Q: What does PBEsol, Reuss's bound at 300 K, on the crystal relaxed again in that give for rhombohedral B4C (R-3m)?
A: The B_0 is 225 GPa.
When it is measured, the bulk modulus is 243 GPa (rhombohedral boron carbide, single crystal, single-crystal synchrotron XRD in diamond anvil cell to 74 GPa).

Task: estimate the r2SCAN+SOC result for holes in Sr3Co(CN)3 (P63/m) (remark: The undoped crystal's own electrons and holes change the coefficient by 10 μV/K or more up to 10¹⁸ per cm³ at 900 K, and the second set's often at heavier doping and lower temperature too. Those values hang on the gap, and on giving electrons and holes the same relaxation time. r2SCAN usually makes a gap too narrow. HSE06 gives these bands a gap of 1.68 eV).
Answer: thermoelectric power at 600 K and a carrier density of 1e+18 cm⁻³ 796 μV K⁻¹, thermoelectric power at 600 K and a carrier density of 1e+19 cm⁻³ 597 μV K⁻¹, thermoelectric power at 600 K and a carrier density of 1e+20 cm⁻³ 398 μV K⁻¹ and thermoelectric power at 600 K and a carrier density of 1e+21 cm⁻³ 196 μV K⁻¹

Task: estimate the r2SCAN result for Ce2NiGa12 (#125).
Answer: largest atomic magnetic moment 0.97 Bohr magnetons, saturation magnetization 0.00 T, spin polarization ratio at the Fermi energy (absolute value) 0.00 % and min(E_non-FM) − E_FM -4 meV per magnetic atom

Q: What does r2SCAN+rVV10 give for RaSiAs2 (#122)?
A: The magnitude of the As quadrupole coupling constant is 116 MHz and the highest As NQR frequency is 63.4 MHz.